DFT results

With DD-RSH-CAM, we obtain for scheelite-type scandium vanadate (+1% (110) biaxial strain) a calculated lowest direct band-gap energy E_dir of 5.012 eV. Experiment gives unstrained ScVO4 (I41/amd) an optical gap of 3.49 eV (77 K, lowest band of the luminescence excitation spectrum).
Calculations on Ge2Bi2Te5 (space group Cm) (+1.6% biaxial strain in the (100) plane) with TASK yield a calculated lowest direct band-gap energy E_dir of 0.560 eV.